First-principles data

Rb3Se5 [P1] / r²SCAN+rVV10 / mass per unit volume 3.90 g cm⁻³ / energy above the lowest-energy combination of other phases 57 meV/atom / atomization energy per atom 2.85 eV per atom
a-W0.58Ta0.26Si0.16 / r2SCAN meta-GGA (remark: a learned potential made the glass) / mass density ρ_m 16.074 g cm⁻³ / mean coordination number (MCN) 12.55 / average bond length d_avg 2.870 Å / formation energy 0.128 eV per atom
TiNbInB3 [No. 164] / r2SCAN meta-GGA / mass per unit volume 6.75 g cm⁻³ / energy above the lowest-energy combination of other phases 69 meV/atom / atomization energy per atom 6.12 eV per atom / DOS(E_F) 0.33 per eV per atom
Co3Ga7 [Im-3m] / r2SCAN meta-GGA / mass per unit volume 7.52 g cm⁻³
MgHgZn2Te4 [No. 121] / r²SCAN+rVV10 / mass per unit volume 5.81 g cm⁻³ / energy above the lowest-energy combination of other phases 18 meV/atom / atomization energy per atom 2.54 eV per atom
YVO4 [No. 141] / r²SCAN+rVV10 / mass per unit volume 4.28 g cm⁻³ / energy above the lowest-energy combination of other phases -192 meV/atom / atomization energy per atom 6.78 eV per atom [measured: density = 4.21 g/cm³ (wakefieldite, synthetic)]
TiCu2 [No. 191] / optB86b-vdW / mass per unit volume 7.42 g cm⁻³ / energy above the lowest-energy combination of other phases -1 meV/atom / DOS(E_F) 0.72 per eV per atom
EuMnSbF [P4/nmm] / r2SCAN meta-GGA / mass per unit volume 6.75 g cm⁻³
Y3AlC3 [P63/m] / r²SCAN+rVV10 / mass per unit volume 4.60 g cm⁻³ / energy above the lowest-energy combination of other phases 86 meV/atom / atomization energy per atom 6.15 eV per atom
ScSb3S6 [No. 11] / r²SCAN+rVV10 / mass per unit volume 4.20 g cm⁻³ / energy above the lowest-energy combination of other phases 8 meV/atom / atomization energy per atom 3.89 eV per atom
LiBaGe2 [No. 62] / r²SCAN+rVV10 / mass per unit volume 4.75 g cm⁻³ / energy above the lowest-energy combination of other phases -29 meV/atom / atomization energy per atom 3.62 eV per atom / DOS(E_F) 0.22 per eV per atom
SrLa2MnO6 [No. 194] / r²SCAN+U / mass per unit volume 5.23 g cm⁻³ / energy above the lowest-energy combination of other phases 264 meV/atom
Ce3Rh4Si4 [No. 71] / r2SCAN meta-GGA / mass per unit volume 7.61 g cm⁻³ / energy above the lowest-energy combination of other phases 3 meV/atom / atomization energy per atom 5.83 eV per atom / DOS(E_F) 1.02 per eV per atom
a-Co0.85Nb0.1Zr0.05 / r2SCAN meta-GGA (remark: a learned potential made the glass; some cells are partly ordered) / dens. 8.75 g cm⁻³
Y20CoSi11 [No. 38] / r2SCAN meta-GGA / mass per unit volume 4.51 g cm⁻³ / energy above the lowest-energy combination of other phases 21 meV/atom / atomization energy per atom 5.03 eV per atom / DOS(E_F) 0.46 per eV per atom
melt-quenched amorphous Se0.45As0.42Ge0.13 / r²SCAN+rVV10 (remark: a learned potential made the glass) / dens. 4.45 g cm⁻³
Ti2VO6 [No. 14] / r²SCAN+U / mass per unit volume 4.42 g cm⁻³ / energy above the lowest-energy combination of other phases 9 meV/atom
VZn3 [No. 221] / DFT (PBEsol) / mass per unit volume 7.748 g cm⁻³ / mean NN distance 2.655 Å / lattice parameter a 3.755 Å / avg. NN distance at the V site (12 neighbors) 2.655 Å [measured: a = 3.848 Å (diffraction)]
Pd5In2Sn [No. 139] / r2SCAN meta-GGA / mass per unit volume 10.9 g cm⁻³
V2O5 [No. 216] / r²SCAN+rVV10 / mass per unit volume 3.22 g cm⁻³ / atomization energy per atom 5.66 eV per atom [measured: V2O5 (Pmmn): cohesive energy = 5.6292 eV per atom (0 K); V2O5 (rhombic, Pmmn): density = 3.357 g/cm³ (291 K)]
MnSbF4 [No. 141] / r²SCAN+U (remark: elastically unstable) / mass per unit volume 4.40 g cm⁻³
Sc2Ni6B [No. 225] / r2SCAN meta-GGA / mass per unit volume 7.10 g cm⁻³
trigonal Ge2Sb2Te5 / r²SCAN+D4 / mass per unit volume 6.17 g cm⁻³ / energy above the lowest-energy combination of other phases 30 meV/atom / DOS(E_F) 0.05 per eV per atom [measured: density = 6.35 g/cm³ (trigonal, single crystal, X-ray density)]
LaCr(AsO4)2 [P-3m1] / r²SCAN+U / mass per unit volume 4.66 g cm⁻³